Task: estimate the DFT-PBEsol result for ZrMoRu2As2 (P21/m).
Answer: formation energy from the elements -0.6 eV atom⁻¹

Q: What does PET-OMAD-S (machine-learned potential) give for Nb (at 1.5 GPa)?
A: The average volume per atom is 17 Å^3/atom.
As measured, Nb (Im-3m) at ambient pressure has a volume of 18.07 Å³/atom (diffraction).

Task: estimate the DFT-r2SCAN result for tetragonal lanthanum gold gallium silicide (LaAu₂GaSi) (I4mm, No. 107).
Answer: K0 107 GPa

Task: estimate the DFT-r2SCAN result for NaGa2 (P4/nmm).
Answer: density ρ 4.17 g/cm^3 and density of states at the Fermi energy 0.38 per eV per atom

Q: What does DFT-r2SCAN give for orthorhombic vanadium tungsten silicide (VWSi₄) (Cmmm, No. 65)?
A: The lowest Γ-point phonon frequency excluding acoustic modes (imaginary reported as negative) is 186.0 cm^-1.

Task: estimate the DFT-PBEsol result for Ir (-3% equibiaxial strain in (001)).
Answer: density ρ 23.57 g/cm^3, average nearest-neighbour interatomic distance 2.627 angstrom, smallest first-neighbour distance of iridium 2.627 angstrom, largest Ir–ligand distance in the first coordination shell 2.702 angstrom and out-of-plane strain ε⊥ for the (001) orientation 2.436 %
As measured, unstrained Ir (fcc, Fm-3m) has a density of 22.4 g/cm³ (293 K).

Q: What does PET-MAD-S 1.6 (machine-learned potential) give for monoclinic Cu₂In₂SSe₃ (C2, No. 5)?
A: The formation energy from the elements is -0.6 eV atom⁻¹.

Task: estimate the DFT-PBEsol result for Mo (+1.6% equibiaxial strain in (001)).
Answer: density ρ 10.18 g/cm^3, average nearest-neighbour interatomic distance 2.730 angstrom, smallest first-neighbour distance of molybdenum 2.730 angstrom, largest Mo–ligand distance in the first coordination shell 2.730 angstrom and out-of-plane strain ε⊥ for the (001) orientation -1.039 %
Experimentally, unstrained Mo (bcc, Im-3m) has a density of 10.22 g/cm³ (293 K).

Q: What does DFT-PBE give for rock-salt NaF?
A: The isotropic Poisson ratio (VRH) is 0.231, the aggregate compressional wave velocity VP is 5.622 km/s, the polycrystalline shear wave velocity is 3.323 km/s and the elastic Debye temperature θD is 464.7 K.
Measurements on NaF (Fm-3m) find a Poisson's ratio of 0.24 (cubic, polycrystal, 293 K), a longitudinal speed of sound of 5.666 km/s (isotropic speed), a transverse speed of sound of 3.33 km/s (cubic, single crystal, 298 K) and a Debye temperature of 492 K (cubic, single crystal).

Q: What does DFT-r2SCAN give for trigonal barium tantalum oxide (Ba₄Ta₂O₉) (P-3m1, No. 164)?
A: The magnetic moment per atom is 0.0 μB/atom.

Task: estimate the DFT-PBEsol result for nitratine (NaNO3) (R-3c) (remark: doubtful).
Answer: directionally averaged hole effective mass (harmonic mean) 6.757 m0

Q: What does MACE-MPA-0 (machine-learned potential) give for tetragonal ordered Sc₀.₅Al₀.₅N (P-4m2, No. 115)?
A: The average volume per atom is 13 Å^3/atom.

Q: What does r2SCAN+U give for rhombohedral manganese titanium fluoride (MnTiF₆) (R-3, No. 148)?
A: The density ρ is 3.22 g/cm^3 and the energy relative to competing phases is -68 meV/atom.
Measurements on MnTiF6 (VF3 type, R-3c) find a density of 3.09 g/cm³ (powder, X-ray density).

Q: What does DFT-PBEsol give for rhombohedral NaNCO (R3m, No. 160) (+0.75% equibiaxial strain in (0001))?
A: The directionally averaged hole effective mass (harmonic mean) is 2.475 m0, the energy difference ΔE with respect to the unstrained lattice is 0.044 meV/atom and the avg. in-plane stress (+ = tension) is 0.282 GPa.

Task: estimate the DFT-PBE result for orthorhombic lanthanum iridium silicide (La₂Ir₃Si₂) (Amm2, No. 38).
Answer: K0 139 GPa

Task: estimate the DFT-r2SCAN result for orthorhombic barium beryllium titanium oxide (Ba₂BeTiO₅) (Imm2, No. 44).
Answer: formation energy from the elements -3.1 eV atom⁻¹

Task: estimate the PBEsol on HSE06 bands + SOC result for gallium arsenide (GaAs) (-1.5% equibiaxial strain in (001)).
Answer: electron mobility averaged over all directions at 300 K 8623 cm2/V·s, electron mobility μn (avg. in strained plane, T = 300 K) 8746 cm2/V·s, out-of-plane electron mobility at 300 K under in-plane strain 8378 cm2/V·s, direction-averaged hole drift mobility at 300 K 712.2 cm2/V·s, μp (∥ strained plane, avg., 300 K) 823.8 cm2/V·s and μh,⊥ (⊥ to strained plane, T = 300 K) 489.1 cm2/V·s
Measurements on unstrained GaAs (F-43m) find an electron mobility of 8800 cm²/(V s) (low-field). Measurements on unstrained GaAs (zincblende, F-43m) find a hole mobility of 420 cm²/(V s) (300 K).

Q: What does DFT-r2SCAN give for K2Ga2As2O7 (R-3m)?
A: The density ρ is 3.48 g/cm^3, the energy relative to competing phases is 23 meV/atom and the E_coh is 4.36 eV atom⁻¹.

Task: estimate the r2SCAN+U result for Zn2NiAl3O8 (R3m).
Answer: density ρ 4.88 g/cm^3, energy relative to competing phases 105 meV/atom and density of states at the Fermi energy 0.14 per eV per atom

Q: What does DFT-r2SCAN give for cubic rubidium sodium magnesium fluoride (RbNa₃Mg₄F₁₂) (Im-3, No. 204)?
A: The ε∞ is 1.97, the lowest optic-mode frequency ω_opt,min is 17 cm^-1, the highest Γ-point phonon frequency including LO–TO splitting is 571 cm^-1 and the frequency of Na vibrating in phase with its periodic images is 181 cm^-1.

Q: What does BLYP give for tetragonal NiAgAl intermetallic (I4mm, No. 107)?
A: The formation energy from the elements is -0.2 eV atom⁻¹.

Q: What does DFT-r2SCAN give for triclinic lithium chromium hydride (Li₄Cr₂H₁₃) (P1, No. 1)?
A: The maximum local magnetic moment is 1.13 μ_B, the magnetization is 0.00 T and the ferromagnetic stabilization energy relative to the lowest competing magnetic order is -1 meV per magnetic atom.

Task: estimate the r2SCAN+rVV10 result for monoclinic BaSb₂Se₄ (P2₁/c, No. 14) (remark: without LO-TO splitting).
Answer: highest Γ-point phonon frequency 227 cm^-1

Task: estimate the r2SCAN+rVV10 result for monoclinic Hf₂(CN₂)N₂ (C2/m, No. 12).
Answer: density ρ 6.92 g/cm^3, energy relative to competing phases -18 meV/atom and E_coh 7.08 eV atom⁻¹